Simulation summary

With r²SCAN, we obtain for AlMgS4Y in Imma, No. 74 (for T = 600 K) a lattice thermal conductivity along the a axis within a single 100 nm grain of 2.1 W/mK, a b-axis lattice thermal conductivity of a single 100 nm grain of 2.5 W/mK and a lattice thermal conductivity along the c axis within a single 100 nm grain of 2.0 W/mK.
Calculations on Cu5ZnP in P4/mmm with r²SCAN yield a Cu 3d partial density of states at the Fermi level per eV per Cu atom of 0.14, a Zn 3d partial density of states at the Fermi level per eV per Zn atom of 0.004 and a P 3p partial density of states at the Fermi level per eV per P atom of 0.51.
With r²SCAN, we obtain for GeLaPtY in Amm2, No. 38 an enthalpy of formation of -1.1 eV atom⁻¹.
With r2SCAN+U, we obtain for Ca2GaMoO6 in P21/c, No. 14 a Ga 4s orbital occupancy per atom of 0.5, a normalized first moment of the occupied Ga 4s projected density of states about the VBM of -7.60 eV, a Ga 4p orbital occupancy per atom of 0.7, a normalized first moment of the occupied Ga 4p projected density of states about the VBM of -5.42 eV, a Mo 4d orbital occupancy per atom of 3.5 and a normalized first moment of the occupied Mo 4d projected density of states about the VBM of -4.96 eV.
Calculations on Be49C17N10 in F-43m, No. 216 with r²SCAN yield a calculated bandgap energy of 1.9 eV.
Calculations on CdTe in P42/mnm with r2SCAN+rVV10 yield a distance to the convex hull of 55 meV per atom, a cohesive energy (E_coh) of 2.38 eV atom⁻¹, a crystal density of 5.47 g/cm^3 and a heat of formation with spin-orbit effects included of -0.454 eV atom⁻¹. When CdTe (F-43m) is measured, the cohesive energy is 99 kcal/mol, or 2.15 eV per atom, the density is 5.85 g/cm³ (polycrystal, hot-pressed) and the formation enthalpy is -93 kJ/mol (298 K, thermochemical tables).
With r²SCAN, we obtain for AmKNaO5Ta in P4/nmm, No. 129 a distance to the convex hull of 0.0 meV per atom, a cohesive energy (E_coh) of 5.78 eV atom⁻¹, a crystal density of 7.00 g/cm^3 and a heat of formation with spin-orbit effects included of -2.857 eV atom⁻¹.
Calculations on HI2U in R3m, No. 160 with r2SCAN+rVV10 yield a minimum uranium–hydrogen bond distance d_min of 2.37 Å and a minimum uranium–iodine bond distance d_min of 3.21 Å.
Calculations on CaRhSn in P4/nmm, No. 129 with r2SCAN+rVV10 yield a DOS at the Fermi level (SOC included) of 0.56 per eV per atom.
Calculations on interstitial O in 2H-YCuO2 in P63/mmc (in the growth that favours it most) with r2SCAN with HSE06 band edges (remark: further charges may be stable) yield a ΔE_f(q = 0) with the Fermi energy at the VBM of 0.50 eV, a ΔE_f(q = -1) with the Fermi energy at the VBM of 2.26 eV and a ΔE_f(q = -2) with the Fermi energy at the VBM of 4.71 eV.
With r²SCAN, we obtain for the P 2p XPS peak of CdP2Sn chalcopyrite (reference: CoP, in space group 62) an E_B measured from E_VBM of 127.89 eV, a XPS chemical shift of -1.61 eV, an initial-state term of the binding energy shift ΔE_B of -1.89 eV and a core-level shift due to final-state effects of 0.28 eV.
With HSE06, we obtain for a palladium interstitial (Pd_i) in B-O5Ta2 (remark: further charges may be stable) an ε(+/0) − E_v of 2.96 eV and an E_c − ε(+/0) of 1.74 eV.
With r2SCAN+rVV10, we obtain for Ba6ORh in P-31m, No. 162 a cohesive energy (E_coh) of 3.48 eV atom⁻¹ and a crystal density of 4.23 g/cm^3.
With PBEsol, we obtain for Ag2Ca3Ga in P4/mmm, No. 123 a bulk elastic modulus of 42 GPa.
With r²SCAN, we obtain for Nb3RuTi2 in P63/mmc, No. 194 an Im ε_inter at ħω = 0.5 eV of 76, an Im ε_inter at ħω = 0.75 eV of 67, an Im ε_inter at ħω = 1 eV of 63, an Im ε_inter at ħω = 1.25 eV of 62, an Im ε_inter at ħω = 1.5 eV of 49 and an Im ε_inter at ħω = 2 eV of 24.
Calculations on Pd4Pt3Sn in C2/m, No. 12 with r²SCAN yield a shear elastic modulus of 53.5 GPa, a Young's modulus E of 148 GPa, a Poisson's ratio (μ) of 0.38, a crystal density of 15.1 g/cm^3, a bulk modulus of elasticity of 207 GPa and a universal anisotropy factor A_U of 0.85.